First-principles data

formula	space group	system	functional	result	experiment
sperrylite (PtAs2)	-	-	DFT-r2SCAN	density 10.56 g/cm3; energy above the convex hull of competing phases -328 meV per atom; cohesive energy per atom 4.40 eV atom⁻¹	density 10.778 g/cm³ (pyrite, 298 K, X-ray diffraction)
EuCu5 intermetallic	P6/mmm, hexagonal	-	DFT-r2SCAN	largest atom-resolved magnetic moment 6.73 μB; volume magnetization μ0M 0.93 T; Fermi-level spin polarization magnitude 22 %; energetic preference for ferromagnetism over the lowest-lying alternative ordering 16 meV per magnetic atom	ordered moment 7 μB (single crystal, for Eu, 2 K, saturation magnetisation), saturation moment per atom 1.167 μB (single crystal, 2 K, saturation magnetisation)
Sr2MnO3F	I4mm	-	DFT-r2SCAN	density 5.21 g/cm3; cohesive energy per atom 5.32 eV atom⁻¹	-
yttrium thorium oxide (YTh2O)	P-3m1, trigonal	-	DFT-r2SCAN	V/N 26.5 Å³/atom	-
lithium gold iodide (LiAuI4)	P2_1/c, monoclinic	-	DFT-HSE06	calculated lowest direct bandgap 1.22 eV	-
SrRhPt intermetallic	Imma, orthorhombic	-	DFT-r2SCAN	ΔEf -0.66 eV atom⁻¹	-
barium palladium titanium oxide (Ba2PdTiO6)	Fm-3m, cubic	-	r2SCAN+rVV10	ΔEf -2.58 eV atom⁻¹	-
cubic BaF2	Fm-3m	at 7.5 GPa	DFT-PBEsol	calculated Eg (direct) 7.286 eV	BaF2 (fluorite, Fm-3m) at ambient pressure: smallest direct gap 11.0 eV (single crystal, Γ15-Γ1 interband transition, above exciton peak, reflection spectra)